Simulation summary

[PBEsol] rhombohedral Al4C3 (R-3m), +1% biaxial strain in the (0001) plane: atomic volume = 12 Å³ per atom [measured: unstrained Al4C3 (R-3m): volume = 11.42 Å³/atom (diffraction)]
[r2SCAN] NaF3 (C2/m): atomic volume = 13 Å³ per atom
[r2SCAN] CuCrO4 (I-4): atomic volume = 14 Å³ per atom
[r2SCAN+D4] ZrV2H4 (I41/a): atomic volume = 8 Å³ per atom